Computed values

Task: estimate the r2SCAN result for PdP2 [C2/c].
Answer: computed band gap 0.56 eV
Measurements on PdP2 (C2/c) find a band gap of 0.65 eV.

Q: What does r2SCAN give for alpha-CuNaPO₄?
A: The computed band gap is 1.69 eV.

Q: What does PBEsol give for Al₂ZnNi₅ [Cmmm]?
A: The computed band gap is 0.00 eV.

Q: What does HSE06 give for CeRbSe₂ [P6₃/mmc]?
A: The computed band gap is 3.08 eV.

Task: estimate the TPSSh result for AuCs₄H₃ [Pmmm].
Answer: computed band gap 2.55 eV

Q: What does HSE06 give for MoYRa₂O₆ [Fm3̄m] (+0.75% biaxial strain parallel to (001))?
A: The computed band gap is 0.00 eV.

Task: estimate the DD-RSH-CAM result for BaCdAsF [P4/nmm] (+1.5% uniaxial strain along [001], other dimensions held).
Answer: computed band gap 1.95 eV

Q: What does TM give for GaNiGe₂O₆ [R3] (lattice parameters set to NiGaPb₂O₆ values)?
A: The computed band gap is 0.00 eV.

Q: What does r²SCAN+rVV10 give for C₇H₆MnN₄O₂ [P2₁/c]?
A: The computed band gap is 2.25 eV.

Task: estimate the HSE06 result for VZrF₆ [Fm3̄m].
Answer: computed band gap 3.33 eV

Q: What does HSE06 give for TiSc₃O₆ [P1̄]?
A: The computed band gap is 2.29 eV.

Q: What does HSE06 give for C₂H₄CuN₈O₂ [P1̄]?
A: The computed band gap is 4.15 eV.

Task: estimate the HSE06 result for V₂MnBr₆ [C2/m].
Answer: computed band gap 3.58 eV

Q: What does PBEsol give for MgPdCs₂Br₆ [I4/mmm]?
A: The computed band gap is 0.44 eV.

Q: What does HSE06 give for ZnGdRbTe₃ [Cmcm]?
A: The computed band gap is 2.10 eV.

Q: What does HSE06 give for PbTa₃ [Cmcm]?
A: The computed band gap is 0.00 eV.
Experiment gives PbTa3 (Pm-3n) a band gap of 0 eV (a metal, no gap).

Q: What does HSE06 give for SrK₂Br₄ [Pbam]?
A: The computed band gap is 5.57 eV.

Q: What does HSE06 give for YCl₄ [C2/m]?
A: The computed band gap is 4.51 eV.

Task: estimate the HSE06 result for Pu₃BaRb₂O₁₂ [R3̄m].
Answer: computed band gap 2.80 eV

Q: What does HSE06 give for tin monosulfide (SnS) [P4/nmm]?
A: The computed band gap is 0.57 eV.
Experimentally, SnS (Pnma) has a band gap of 1.01 eV (powder, diffuse reflectance spectroscopy).

Q: What does HSE06 give for TaHgI₆ [C2/m]?
A: The computed band gap is 1.20 eV.

Task: estimate the HSE12s result for a thin film exposing the (101̄0) face of rubidium oxide (Rb₂O) (approximately 14 Å thick).
Answer: computed band gap 0.89 eV

Task: estimate the HSE06 result for LiCd2GaSe4 [I-4].
Answer: computed band gap 2.29 eV

Q: What does r²SCAN+rVV10 give for Ag₂BaSiSe₂S₂ [C2]?
A: The computed band gap is 0.99 eV.